DFT results

| Crystal | Symmetry | System | Method | Remark | Result | measured |
|---|---|---|---|---|---|---|
| Cu2SnSiTe4 | Fmm2 | - | hybrid DFT (HSE06) | - | calculated band gap 0.19 eV | - |
| half-Heusler ScPdSb | - | (111) slab, outermost layer Sb, subsurface Pd, from the bulk band edges | DFT (r2SCAN) | - | E_vac − E_CBM 4.63 eV | - |
| La3Bi2Se | #164 | - | r2SCAN+rVV10 | - | average Bader volume per La atom 24.7 Å³; average Bader volume per Bi atom 45.7 Å³; average Bader volume per Se atom 35.4 Å³ | - |
| Rb2KPuBr6 | #14 | - | r2SCAN+U | - | m(Pu) 4.81 μ_B | - |
| Ba4Hf3O10 | #139 | - | r2SCAN shifted to the HSE06 gap | - | index of refraction at 589 nm for light polarized perpendicular to the c-axis 2.02; RI at 589 nm (along c) 2.04 | - |
| CsK5O2I2 | #65 | - | r2SCAN+rVV10 | - | shortest K–O bond length 2.63 Å; shortest Cs–O bond length 2.86 Å; shortest K–I bond length 3.66 Å | - |
| Ta2CoAs | #11 | - | DFT (r2SCAN) | - | saturation magnetic polarisation Js 0.14 T; spin polarization at the Fermi level 16 % | - |
| Al5GaPBi2Sb3 | #8 | - | SevenNet-0 (machine-learned potential) | - | B0 46 GPa | - |
| Hf2Tl2N | #164 | - | DFT (r2SCAN) | - | formation energy from the elements -0.62 eV atom⁻¹ | - |
| VCoSi on InGaAs2(110) | - | - | r2SCAN with HSE06 band edges | this method failed its lab check | φBn -0.14 eV; φBp 0.66 eV | - |
| TiFe7 | #229 | - | DFT (r2SCAN) | - | smallest iron–iron separation d_min 2.50 Å; shortest Ti–Fe bond length 2.50 Å | - |
| Nb3Ru | #71 | - | SCAN+rVV10 | - | cell volume per atom 16.6 Å3/atom | - |
| Zr4Fe3Rh | #47 | - | DFT (r2SCAN) | - | net magnetic moment μ 0.29 μB per atom | - |
| Fd-3m ZrMo2(100) on Cmcm InPO4(011) | - | - | r2SCAN+rVV10 | this method failed a lab check: work of separation | W_sep 2.87 J m-2 | - |
| Cu5Zn | Cmmm | - | DFT (r2SCAN) | - | interband contribution to ε2 at 3 eV 6.0; interband contribution to ε2 at 5 eV 7.0 | - |
| M-YNbO4 | - | - | DD-RSH-CAM | - | calculated band gap 6.52 eV | band gap = 4.56 eV (monoclinic fergusonite, powder, 300 K, diffuse reflectance) |
| Nb3Mo4 | #139 | - | DFT (r2SCAN) | - | calculated band gap 0.00 eV | - |
| Fe3Ni | #123 | - | DFT (r2SCAN) | - | elastic constant C11 302 GPa; elastic constant C12 85.8 GPa; elastic constant C13 164 GPa; elastic constant C33 246 GPa; elastic constant C44 114 GPa; elastic constant C66 73.2 GPa | - |
| SrTiO3 | #99 | - | hybrid DFT (HSE06) | - | calculated Eg^dir 3.794 eV | SrTiO3 (cubic perovskite, Pm-3m): smallest direct gap = 3.75 eV |
| La2MgAl | #123 | - | DFT (r2SCAN) | metallic, and in good metals electrons carry most of the heat | electronic contribution to the thermal conductivity (WF law, PBEsol, 300 K) 7.3 W/m-K; B/G 1.85; longitudinal sound velocity 3.86 km/s; vt 2.16 km/s; average elastic wave velocity vm 2.40 km/s; characteristic Debye temperature Θ 231 K; lower limit of lattice thermal conductivity 0.48 W/m-K | - |
| Nb4SnGeB2 | #187 | - | DFT (r2SCAN) | - | elastic constant C11 231 GPa; elastic constant C12 140 GPa; elastic constant C13 141 GPa; elastic constant C33 267 GPa; elastic constant C44 145 GPa | - |
| RhAsS | P213 | - | DFT (LDA) | - | cell volume per atom 15.7 Å3/atom | - |
| BiInS2 | #193 | - | DFT-PBEsol | - | net magnetic moment μ 0.00 μB per atom | - |
| AgCd2GaS4(010)/hexagonal CdS(10-10) | - | - | r2SCAN+rVV10 | - | W_sep 1.03 J m-2; shortest interatomic distance across the interface 2.53 Å; interface dipole Δ 0.12 eV | - |
| chalcopyrite AgAlS2 | #122 | under 1 GPa pressure | DFT-PBEsol | - | calculated band gap 1.88 eV | AgAlS2 (I-42d) at ambient pressure: band gap = 3.19 eV (single crystal, 300 K, thermoreflectance) |
| Cs5Sc2Te4 | #164 | - | r2SCAN+rVV10 | - | cell volume per atom 48.0 Å3/atom | - |
| C5H7AgO2 | #14 | - | hybrid DFT (HSE06) | - | calculated Eg (direct) 3.98 eV; calculated band-gap energy (incl. SOC) 3.89 eV | - |
| rhombohedral Ga2O3(10-11)/GeSe(100) | - | - | r2SCAN+rVV10 | - | W_sep 0.524 J m-2; shortest interatomic distance across the interface 1.96 Å; interface dipole Δ 0.435 eV | - |
| Li3TbBi2 | #164 | holes | r2SCAN + SOC | The undoped crystal's own electrons and holes change the coefficient by 10 μV/K or more up to 10²⁰ per cm³ at 300 K, up to 10²⁰ at 600 K and up to 10²⁰ at 900 K, and the second set's often at heavier doping and lower temperature too. Those values, of which some even have their sign reversed, hang on the overlap, and on giving electrons and holes the same relaxation time. r2SCAN can close a real gap. In the DFT code and without spin-orbit coupling, HSE06 gives these bands a gap of 0.02 eV | thermopower at 300 K for a doping level of 1e+18 cm⁻³ -17 μV/K; thermopower at 300 K for a doping level of 1e+19 cm⁻³ -16 μV/K; thermopower at 300 K for a doping level of 1e+20 cm⁻³ -7 μV/K; thermopower at 300 K for a doping level of 1e+21 cm⁻³ 15 μV/K | - |
| Sr3CaSn4O12 | #6 | - | hybrid DFT (HSE06) | - | calculated Eg (direct) 3.75 eV; calculated band-gap energy (incl. SOC) 3.68 eV; calculated spin-orbit-corrected direct band-gap energy 3.75 eV | - |
| Co2NiAl | #123 | under 12 GPa pressure | DFT (r2SCAN) | - | unit cell dimension a 3.373 Å; lattice constant c 3.741 Å; crystallographic density Dx 7.940 g cm⁻³; average nearest-neighbor distance 2.385 Å; min. Ni–1NN distance 2.385 Å; distance from Ni to its farthest first-shell neighbor 2.519 Å | - |
| Ba2NiZrS5 | #36 | T = 600 K | r2SCAN+rVV10 | - | 50% thermal conductivity accumulation frequency at 100 nm grain size 47 cm⁻¹; 90% thermal conductivity accumulation frequency at 100 nm grain size 110 cm⁻¹ | - |